DFT results

formula, symmetry, theory, remark, result, observed
CsCo2Se2, I4/mmm, PBEsol, the magnetic order is undecided, maximum local magnetic moment 0.75 μB; volume magnetization μ_0M 0.19 T; magnitude of the spin polarization at the Fermi level 41 %; energy of the lowest non-ferromagnetic order relative to the ferromagnetic state 3 meV per magnetic atom, "ordered moment = 0.52 μB (single crystal, for Co, SQUID-VSM magnetisation)"
ZnRh2Co, Fm-3m, r2SCAN, -, maximum local magnetic moment 2.44 μB; volume magnetization μ_0M 0.85 T; magnitude of the spin polarization at the Fermi level 81 %; energy of the lowest non-ferromagnetic order relative to the ferromagnetic state 80.1 meV per magnetic atom, -
Ti2Sc3K4S10, C2/m, PBEsol, the magnetic order is undecided, maximum local magnetic moment 0.35 μB; volume magnetization μ_0M 0.03 T; magnitude of the spin polarization at the Fermi level 90 %; energy of the lowest non-ferromagnetic order relative to the ferromagnetic state 0.0 meV per magnetic atom, -
PdAgF6, P-1, r2SCAN+rVV10, the magnetic order is undecided, maximum local magnetic moment 0.55 μB; volume magnetization μ_0M 0.00 T; energy of the lowest non-ferromagnetic order relative to the ferromagnetic state -1 meV per magnetic atom, -
calcium ferrate(IV), Pnma, PBE+U, -, maximum local magnetic moment 3.50 μB; volume magnetization μ_0M 0.84 T; magnitude of the spin polarization at the Fermi level 100 %; energy of the lowest non-ferromagnetic order relative to the ferromagnetic state 7 meV per magnetic atom, "ordered moment = 3.5 μB (for Fe, the larger of two Fe moments, in a spiral model, at 15 K, by neutron diffraction, on a powder)"
CsAuUTe3, Cmcm, r2SCAN+rVV10, the magnetic order is undecided, maximum local magnetic moment 2.23 μB; volume magnetization μ_0M 0.00 T; energy of the lowest non-ferromagnetic order relative to the ferromagnetic state -1 meV per magnetic atom, -
manganese distannide, I4/mcm, r2SCAN, -, maximum local magnetic moment 3.58 μB; volume magnetization μ_0M 0.00 T; magnitude of the spin polarization at the Fermi level 0.0 %; energy of the lowest non-ferromagnetic order relative to the ferromagnetic state -78 meV per magnetic atom, "ordered moment = 2.3 μB (tetragonal, for Mn, neutron diffraction)"
Eu3B2O6, R-3, r2SCAN, -, maximum local magnetic moment 6.79 μB; volume magnetization μ_0M 1.62 T; magnitude of the spin polarization at the Fermi level 93 %; energy of the lowest non-ferromagnetic order relative to the ferromagnetic state 13 meV per magnetic atom, -
ReLi2O3, R-3c, r2SCAN, -, maximum local magnetic moment 1.29 μB; volume magnetization μ_0M 0.00 T; energy of the lowest non-ferromagnetic order relative to the ferromagnetic state -292 meV per magnetic atom, -
CrLiF4, P2/c, r2SCAN+U, -, maximum local magnetic moment 2.36 μB; volume magnetization μ_0M 0.56 T; energy of the lowest non-ferromagnetic order relative to the ferromagnetic state 0.0 meV per magnetic atom, -
trirutile-type FeCoLiF6, P42nm, r2SCAN+U, the magnetic order is undecided, maximum local magnetic moment 4.09 μB; volume magnetization μ_0M 0.00 T; energy of the lowest non-ferromagnetic order relative to the ferromagnetic state -32 meV per magnetic atom, -
V4Cu3CaO12, Im-3, r2SCAN, -, maximum local magnetic moment 0.68 μB; volume magnetization μ_0M 0.06 T; magnitude of the spin polarization at the Fermi level 100 %, -
Fe3Ca2O8, P1, r2SCAN+U, -, maximum local magnetic moment 3.85 μB; volume magnetization μ_0M 0.00 T; energy of the lowest non-ferromagnetic order relative to the ferromagnetic state -45 meV per magnetic atom, -
L12 Pd3Mn, Pm-3m, r2SCAN, -, maximum local magnetic moment 4.18 μB; volume magnetization μ_0M 0.98 T; magnitude of the spin polarization at the Fermi level 43 %, "Pd3Mn (tetragonal, I4/mmm): ordered moment = 4.1 μB (for Mn, 77 K)"
Mn3Rb2S4, Ibam, PBE, -, maximum local magnetic moment 3.77 μB; volume magnetization μ_0M 0.00 T; energy of the lowest non-ferromagnetic order relative to the ferromagnetic state -494 meV per magnetic atom, -
Na2Co3Ni9As7, P-6, r2SCAN, -, maximum local magnetic moment 1.68 μB; magnitude of the spin polarization at the Fermi level 19 %, -
Na3MnThCl9, P321, r2SCAN+U+rVV10, -, maximum local magnetic moment 4.49 μB; volume magnetization μ_0M 0.00 T; energy of the lowest non-ferromagnetic order relative to the ferromagnetic state -26 meV per magnetic atom, -
MnK2PoO6, Fm-3m, PBE+U, -, maximum local magnetic moment 3.11 μB; volume magnetization μ_0M 0.00 T; magnitude of the spin polarization at the Fermi level 0.0 %; energy of the lowest non-ferromagnetic order relative to the ferromagnetic state -5 meV per magnetic atom, -
Nb3CsTe3, P63/m, r2SCAN+rVV10, -, maximum local magnetic moment 0.51 μB; volume magnetization μ_0M 0.00 T; magnitude of the spin polarization at the Fermi level 0.0 %; energy of the lowest non-ferromagnetic order relative to the ferromagnetic state -24 meV per magnetic atom, -
MnCo3O4, R-3m, r2SCAN+U, -, maximum local magnetic moment 4.21 μB; volume magnetization μ_0M 0.00 T, -
MoFeO4Br, Cm, r2SCAN+U+rVV10, -, maximum local magnetic moment 3.82 μB; volume magnetization μ_0M 0.00 T; energy of the lowest non-ferromagnetic order relative to the ferromagnetic state -98 meV per magnetic atom, -
VCdF4, P21/c, r2SCAN, the magnetic order is undecided, maximum local magnetic moment 2.24 μB; volume magnetization μ_0M 0.47 T; energy of the lowest non-ferromagnetic order relative to the ferromagnetic state 0.0 meV per magnetic atom, -
Mn3Ru3BAs2, P-6, r2SCAN, the magnetic order is undecided, maximum local magnetic moment 3.67 μB; volume magnetization μ_0M 1.21 T; magnitude of the spin polarization at the Fermi level 40 %; energy of the lowest non-ferromagnetic order relative to the ferromagnetic state 3 meV per magnetic atom, -
CrTiC2, P63/mmc, r2SCAN, the magnetic order is undecided, maximum local magnetic moment 0.32 μB; magnitude of the spin polarization at the Fermi level 0.0 %; energy of the lowest non-ferromagnetic order relative to the ferromagnetic state 0.0 meV per magnetic atom, -